DFT results

At the DFT-r2SCAN level, NiRhPtGe (Fmmm) shows a crystallographic density Dx of 13.29 g cm⁻³, a ΔE vs. competing phases of 55 meV/atom, a crystal binding energy relative to isolated atoms of 5.25 eV atom⁻¹ and a DOS at EF of 0.47 per eV per atom.

According to DFT-r2SCAN, B3As2Bi (P3m1) has a volume per atom of 16.0 A^3/atom.

According to r²SCAN+rVV10, Sc2RhH2 (I4/mmm) has a volume per atom of 11.9 A^3/atom.

According to r²SCAN+rVV10, NdRu2Rh2B4 (P-4) has a volume per atom of 12.5 A^3/atom.

At the r²SCAN with independent particles and HSE06's gap, at long wavelengths level, NaTl2LuF6 (C2/m) (gap: HSE06, wavelength: 589, thickness: 500) shows a static refractive index in the independent-particle approximation of 1.71 and a Δn(ω→0) in the IPA of 0.002.

According to DFT-PBEsol, Ba2CdBi2 (Ibam) has a magnetization M of 0.00 μB/atom.

At the DFT-PBE level, a C_{N} center (site 1 of 3) in GaAl5N6 (P31m) (1/18 substitution) shows a substitution energy of 4.45 eV.

Experimentally, NiBr2 (R-3m) has a formation enthalpy of -212.1 kJ/mol (298.15 K). According to DFT-r2SCAN, CdCl2-type NiBr2 (R-3m) has a formation energy per atom of -0.71 eV atom⁻¹.

At the DFT-r2SCAN level, RbLiI2 (Pna21) shows a formation energy per atom of -1.53 eV atom⁻¹.

Experiment gives unstrained ZnSe (F-43m) a band gap of 2.82 eV. According to rSCAN, zinc monoselenide (ZnSe) (+2% (111) biaxial strain) has a calculated smallest direct gap of 1.638 eV.

According to PBEsol+DMFT at 600 K with U = 5.8 eV, scacchite (manganese dichloride) (u: 5.8, double counting: following, kelvin: 600) has a magnetic-ion contribution to the states at the poorer edge of the DMFT gap (0 if there is no gap or a wide band sets it) of 52 %.

At the DFT-r2SCAN level, NiAs-type SnCu (pressurized to 4 GPa) shows a lowest Γ-point phonon frequency excluding acoustic modes (imaginary reported as negative) of 120.3 cm^-1.

At the DFT-r2SCAN level, RuIrSb2 (P21/m) shows a formation energy per atom of -0.22 eV atom⁻¹.

At the DFT-r2SCAN level, Co5O8 (F-43m) shows a crystallographic density Dx of 5.58 g cm⁻³, a ΔE vs. competing phases of 57 meV/atom, a crystal binding energy relative to isolated atoms of 4.78 eV atom⁻¹ and a DOS at EF of 0.75 per eV per atom.

At the DFT-PBEsol level, PbMgFeH6 (F-43m) shows a lowest Γ-point phonon frequency excluding acoustic modes (imaginary reported as negative) of -179.3 cm^-1.

At the DFT-r2SCAN level, AlGeSbTe (P3m1) shows a volume per atom of 32.0 A^3/atom.

According to DFT-r2SCAN, Li2NiP2 (P21/c) has a crystallographic density Dx of 3.30 g cm⁻³, a ΔE vs. competing phases of -21 meV/atom, a crystal binding energy relative to isolated atoms of 3.61 eV atom⁻¹ and a DOS at EF of 0.05 per eV per atom.

At the r²SCAN+rVV10 level, InTaS2 (P-6m2) shows a crystallographic density Dx of 7.47 g cm⁻³, a ΔE vs. competing phases of 42 meV/atom, a crystal binding energy relative to isolated atoms of 5.27 eV atom⁻¹ and a DOS at EF of 0.41 per eV per atom.

According to DFT-r2SCAN, PdAsS (Pca21) has a magnetization M of 0.00 μB/atom.

According to PBEsol, harmonic, Cs2LiAlCl6 (Fm-3m) has a softest optical mode frequency at q = 0 in GGA-PBEsol (negative if unstable) of 59 cm^-1, a PBEsol wavenumber of the highest mode at q = 0 with no LO-TO correction of 337 cm^-1, a minimum phonon wavenumber over wave vectors that double the unit cell (DFT-PBEsol, negative when imaginary) of 40 cm^-1, a PBEsol minimum phonon frequency ω_min (negative if imaginary, otherwise set to 0) of 0 cm^-1, a highest phonon frequency calculated with PBEsol of 372 cm^-1 and a PBEsol mean phonon frequency ⟨ω⟩ of 146 cm^-1.

Measurements on InP (zincblende, F-43m) find a work function of 4.65 eV (5e+15 carriers per cm³, 300 K, n-type, photoemission). At the DFT-PBEsol level, the (001) surface of rock-salt InP (Fm-3m) (8.2 Å film) shows a work function of 4.85 eV.

According to DFT-r2SCAN, SrSnN2 (I-42d) has a volume per atom of 17.0 A^3/atom.

At the DFT-PBEsol level, PdAsSe (P213) (same cell size and shape as NiAsSe) shows a density of states N(E) averaged over approximately EF ± 0.4 eV of 0.403 states/eV per atom.

Measurements on unstrained Li (Im-3m) find a plasma energy of 6.4 eV (Drude fit to optical data). At the DFT-PBEsol level, Sm-type metallic lithium (+2.25% [11-20]/[0001] shear strain) shows a density of states N(E) averaged over approximately EF ± 0.2 eV of 0.496 states/eV per atom, an avg. Fermi velocity vF of 7.708 10⁵ m/s, a Drude plasma energy ħω_p averaged over directions of 6.532 eV, a bulk resistivity × MFP, directional mean of 9.533 10⁻¹⁶ Ω m², a strain-induced change in total energy of 0.187 meV/atom and a shear stress component of 0.119 GPa.

According to DFT-r2SCAN, RbFe2O4 (P6322) has a crystallographic density Dx of 3.65 g cm⁻³ and a crystal binding energy relative to isolated atoms of 4.67 eV atom⁻¹.

In experiments on YNbO4 (C2/c), the optical gap is 4.3 eV (luminescence excitation spectrum). At the DFT-PBE level, fergusonite yttrium orthoniobate shows a calculated band gap Eg of 3.62 eV.

According to DFT-PBEsol, rock-salt SnP (Fm-3m) (remark: without LO-TO splitting) has a highest-frequency Γ mode without LO–TO splitting of 136 cm^-1.

According to DFT-r2SCAN, magnesium metaborate (MgB2O4) (I-4) has a calculated Eg (direct) of 7.80 eV.

According to DFT-r2SCAN, Ba2SrI6 (P-62m) has a clamped-ion dielectric permittivity ε(∞) of 4.21.

According to r²SCAN+U, KCoO2 (P41212) has a largest atomic magnetic moment of 2.70 μB, a Js of 0.00 T and an energy gain of the FM state over the most stable alternative spin configuration of -238.3 meV per magnetic atom.

According to the static χ⁽²⁾, static, by perturbation theory, RbNH2SO3 (Pbca) has a maximum co-polarised NLO coefficient d in the static limit of 0.00 pm/V and a powder average of the second-order non-linear coefficient d at zero frequency of 0.00 pm/V.

In the lab, AgInS2 (I-42d) shows a volume of 24.16 Å³/atom (diffraction). According to DFT-PBEsol, chalcopyrite silver indium disulfide (I-42d) has a volume per atom of 23.8 A^3/atom.